| Formula | Space group | Case | experimental value | Functional | Remark | Result |
|---|---|---|---|---|---|---|
| SrAgP | P63/mmc | - | a = 4.409 Å (X-ray diffraction) | GGA-PBEsol | - | unit-cell parameter a 4.353 angstrom; c lattice constant 8.242 angstrom; crystal density 5.560 g/cm^3; mean nearest-neighbour (NN) spacing 2.759 angstrom |
| Si3NbN4 | Pm-3m | - | - | r²SCAN | - | minimum optical phonon frequency ω_min at the Γ point (imaginary modes negative) -382.6 cm^-1 |
| strontium monosilicide | Cmcm | - | - | r²SCAN | - | N(E) within ~0.2 eV of EF 0.293 states/eV per atom; mean Fermi speed 3.934 10⁵ m/s; intraband plasma frequency ωp (isotropic average) 2.253 eV; bulk resistivity × MFP, directional mean 46.27 10⁻¹⁶ Ω m² |
| SrAlBO4 | Cc | - | - | GGA-PBE | - | crystal density 3.73 g/cm^3; atomization energy per atom 6.23 eV atom⁻¹ |
| antifluorite rubidium sulphide | - | +2.25% axial strain in the [001] direction | - | GW (G0W0 from LDA) | - | calculated E_gap 3.5 eV |
| ordered Rb0.5K0.5BiO3 | R-3 | - | - | r²SCAN | - | ΔHf -1.3 eV atom⁻¹ |
| FeNiP | Pnma | double counting: fixed, kelvin: 300 | - | PBEsol+DMFT at 300 K with a fixed double counting | - | percentage of magnetic-ion-derived states at the poorer edge of the DMFT gap Eg, reported as 0 if Eg is zero or set by a wide band 0.0 % |
| Sr3Ni6Zn2Ge | P-3m1 | - | - | r²SCAN | - | volume-normalized absorption cross-section of a small spherical particle in water, averaged over λ = 700–1350 nm 7.3 μm² per μm³; volume-normalized absorption cross-section of a small spherical particle in water, averaged over λ = 400–700 nm 21.9 μm² per μm³ |
| aluminum arsenide | - | - | electron mass = 0.71 m_e (low temperature) | TASK | - | electron band mass 0.31 mₑ |
| LaRu2Ga2B | P4/mmm | - | - | r²SCAN | - | calculated E_gap 0.0 eV |
| ZrIrPtCu | Pmmm | - | - | PBEsol with the coupling to phonons | - | γ 2.30 mJ/(mol K²) |
| TaTi3C4 | Pm-3m | - | - | GGA-PBEsol | - | ΔHf -0.9 eV atom⁻¹ |
| CsCl-type VMn | - | - | - | MACE-MPA-0 (machine-learned potential) | - | ΔHf -0.3 eV atom⁻¹ |
| Co2NiBeSi4 | R-3m | - | - | r²SCAN | - | volume 12 A^3/atom |
| Ga2SnO4Cl2 | C2/m | - | - | r2SCAN+rVV10 | - | volume 16 A^3/atom |
| Cs2LiFeF6 | P-3m1 | in the Rb2LiFeF6 lattice | - | GGA-PBE | doubtful | calculated E_gap 1.6 eV |
| LaAuOS | P4/nmm | - | - | r2SCANh | - | calculated smallest direct band-gap energy Eg,dir 1.33 eV; calculated band gap in the presence of spin-orbit coupling 1.20 eV; crystal density 8.56 g/cm^3; E_compound − E_competing phases 163 meV/atom |
| Ca2AuZnGe2 | Pmc21 | - | - | r²SCAN | - | net magnetization 0.0 μ_B/atom |
| NiCuAl | P3m1 | - | - | GGA-PBEsol | - | N(E) within ~0.2 eV of EF 0.541 states/eV per atom; mean Fermi speed 4.845 10⁵ m/s; shear modulus (VRH average) 59.45 GPa; Hill Young's modulus EH 157.8 GPa; C11 232.7 GPa; C12 108.3 GPa |
| cubic K2SiF6 | Fm-3m | - | volume = 14.47 Å³/atom (diffraction) | r²SCAN | - | volume 14 A^3/atom |
| Cs3Na2GeAs3 | P-62m | - | - | HSE | - | calculated smallest direct band-gap energy Eg,dir 1.68 eV |
| Li2NiH7 | Fm-3m | - | - | r²SCAN | - | ΔHf 0.0 eV atom⁻¹ |
| NaCl-type barium telluride | - | - | - | PBE+D3(BJ) | - | hole conductivity effective mass (directional harmonic mean) 0.280 mₑ |
| AuPd2InSn2 | P-3m1 | - | - | PET-MAD-S 1.6 (machine-learned potential) | - | ΔHf -0.3 eV atom⁻¹ |
| TiW4As4 | I4/m | (310) surface | - | r²SCAN | - | surface energy σ 1.5 J/m^2 |
| Pb2SSe | R-3m | (11-20) surface, 6.4 Å film | - | PBE+rVV10L | - | work function 4.3 eV |
| Mg2SiS4 | I-4 | - | - | HSE | - | calculated E_gap 4.0 eV |
| NaIOF2 | Cmc21 | - | - | r²SCAN | - | ΔHf -1.6 eV atom⁻¹ |
| Pb2TmSbO6 | R-3 | - | - | r²SCAN | - | ΔHf -2.1 eV atom⁻¹ |
| NbIBr3 | P-1 | - | - | HSE | - | calculated E_gap 1.4 eV |
| CaCo2Ni3P3 | Cmcm | - | - | r²SCAN | - | crystal density 6.17 g/cm^3; E_compound − E_competing phases -12 meV/atom; atomization energy per atom 4.69 eV atom⁻¹; DOS at EF 0.36 per eV per atom |
| SbS3F5 | P1 | - | - | HSE | - | calculated E_gap 0.9 eV |